DFT results

| Crystal | Space group | System | Theory | Result | lab value |
|---|---|---|---|---|---|
| wurtz-stannite Ag2CdGeS4 | - | antimony-for-germanium substitution | r²SCAN with HSE06 band edges | ε(+/0) − Ev 1.15 eV; donor ionization energy (+/0) 0.61 eV; acceptor ionization energy (0/−) 1.35 eV; Ec − ε(0/−) 0.41 eV | - |
| Fe3Rh4Zn | R-3m, #166 | (10-11) face, half a plane of Zn termination above Rh | DFT (r2SCAN) | surface formation energy 2.42 J/m^2 | - |
| La2CrSbO7 | Imma, #74 | - | r²SCAN+U | Vzz at the Cr nucleus -3.34 ×10²¹ V/m²; (Vxx − Vyy)/Vzz at the Cr site 0.53; Cr quadrupolar coupling constant CQ (absolute value) 12.1 MHz; position of the highest-frequency peak in the chromium NQR spectrum 6.34 MHz; Vzz at the Sb nucleus 11.6 ×10²¹ V/m²; (Vxx − Vyy)/Vzz at the Sb site 0.19 | - |
| Ca2NiPdSn4 | Amm2, #38 | - | DFT (r2SCAN) | real relative permittivity (n² − k²) at 633 nm 1.0; imaginary part of the dielectric constant at a wavelength of 633 nm 19 | - |
| La4C2Br5 | Immm, #71 | - | r²SCAN+rVV10 | luminous transmittance T_lum for a 10 nm thin film 53 %; width of the energy range where the principal components of Re ε differ in sign 0.68 eV; ⟨ε2^inter⟩ (800–2500 nm) 1.7 | - |
| hexagonal GST124 | - | Ge 3d photoelectron line, reference: germanium, in space group 227 | DFT (r2SCAN) | binding energy EB (E_VBM = 0) 29.84 eV; XPS binding energy shift 0.48 eV; initial-state term of the binding energy shift ΔEB 0.58 eV; final-state contribution to the core-level shift -0.10 eV | - |
| RuBr3F | P2/c, #13 | - | r²SCAN+rVV10 | average Bader volume per Ru atom 13.7 Å³; average Bader volume per Br atom 32.8 Å³; average Bader volume per F atom 14.2 Å³ | - |
| NbS2Cl2 | C2/m, #12 | - | r²SCAN+D3 | V/N 21.6 Å³/atom | volume = 21.90 Å³/atom (diffraction) |
| La2Rh2Ag | P2/m, #10 | - | PET-MAD-S 1.6 (machine-learned potential) | softest optical mode frequency at q = 0 (negative if unstable) 53.25 cm^-1 | - |
| Rb2S2 | P-62m | O on S's site, site 2e at 0 0 0.32, in the growth that favours it most | r²SCAN+rVV10 with HSE06 band edges | formation energy for EF in the middle of the band gap 1.55 eV | - |
| Ag2BC2 | I4/mmm, #139 | - | hybrid DFT (HSE06) | mean density of states in a window of roughly ±0.2 eV centred on EF 0.300 states/eV per atom; GH 20.65 GPa; Young's modulus E in the Hill approximation 55.35 GPa; C11 180.2 GPa; C12 122.2 GPa; C13 17.97 GPa | - |
| Sr3FeTc2O9 | P-3m1, #164 | - | r²SCAN+U | ωp 1.52 eV; root-mean-square Fermi velocity 2.13 ×10⁵ m/s; λ × ρ0 46.7 ×10⁻¹⁶ Ω m²; minimum plasma energy ħω_p 0.21 eV; largest intraband plasma frequency 1.86 eV; ρ0λ along the best axis 31.3 ×10⁻¹⁶ Ω m² | - |
| PrB6 | Pm-3m | - | DFT (r2SCAN) | ΔEf -0.55 eV/atom | - |
| AgPdF6 | P-1, #2 | 300 K | DFT (r2SCAN) | lattice thermal conductivity along the a axis within a single 100 nm grain 1.8 W/(m K); lattice thermal conductivity κL of an individual 100 nm crystallite along the b axis 1.9 W/(m K); κL ∥ c (within one 100 nm grain) 2.3 W/(m K) | - |
| NiAs-type chromium(II) selenide | P63/mmc, #194 | - | DFT (r2SCAN) | maximum atomic magnetic moment μ_max 3.71 Bohr magnetons; μ0M 1.21 T; magnitude of the spin polarization at the Fermi level 100 %; ferromagnetic stabilization energy relative to the lowest competing magnetic order 28 meV per magnetic atom | ordered moment = 2.9 μB (powder, for Cr, in the basal plane, neutron diffraction) |
| Y6As2TeSe3 | C2/m, #12 | - | hybrid DFT (HSE06) | calculated VBM–CBM gap 0.00 eV | - |